[HSE06 hybrid DFT] InNbO3 (space group I41md, #109), no spin: calculated minimum vertical gap between the valence and conduction bands = 0.98 eV, mass density = 5.68 g cm⁻³
[HSE06 hybrid DFT] C12H16Cl2CuN4O8 (space group P-1, #2): calculated minimum vertical gap between the valence and conduction bands = 4.36 eV
[HSE06 hybrid DFT] K3NdSm2Se6 (space group C2/m) (remark: 4f levels left out): calculated minimum vertical gap between the valence and conduction bands = 3.09 eV
[HSE06 hybrid DFT] Cs2BaBe2F8 (space group R-3m): calculated minimum vertical gap between the valence and conduction bands = 9.49 eV, calculated SOC-corrected band gap = 9.44 eV
[HSE06 hybrid DFT] BiRhBr6 (space group C2): calculated minimum vertical gap between the valence and conduction bands = 2.50 eV, calculated SOC-corrected band gap = 2.16 eV, calculated lowest direct energy gap with spin–orbit effects = 2.34 eV
[HSE06 hybrid DFT] NpSe2I2 (space group C2/m, #12): calculated minimum vertical gap between the valence and conduction bands = 1.66 eV
[HSE06 hybrid DFT] Na5LuW4O16 (space group I41/a, #88): calculated minimum vertical gap between the valence and conduction bands = 6.10 eV, calculated SOC-corrected band gap = 6.07 eV, calculated lowest direct energy gap with spin–orbit effects = 6.07 eV
[HSE06 hybrid DFT] K3SeBrF6 (space group P4/mbm): calculated minimum vertical gap between the valence and conduction bands = 5.51 eV, calculated SOC-corrected band gap = 5.41 eV
[PBE0] Sm2As4O9 (space group P-1, #2) (remark: 4f levels left out): calculated minimum vertical gap between the valence and conduction bands = 5.39 eV
[HSE06 hybrid DFT] Ag2Zr(SeO3)2F2 (space group Cmce, #64): calculated minimum vertical gap between the valence and conduction bands = 3.75 eV, calculated SOC-corrected band gap = 3.71 eV [measured: band gap 3.12 eV (powder, 295 K, diffuse reflectance)]
[HSE06 hybrid DFT] CaZr(PO4)2 (space group Pnma): calculated minimum vertical gap between the valence and conduction bands = 6.37 eV, calculated SOC-corrected band gap = 6.31 eV
[HSE06 hybrid DFT] MgHgSe2 (space group Pmn21): calculated minimum vertical gap between the valence and conduction bands = 1.36 eV, calculated SOC-corrected band gap = 1.29 eV, calculated lowest direct energy gap with spin–orbit effects = 1.29 eV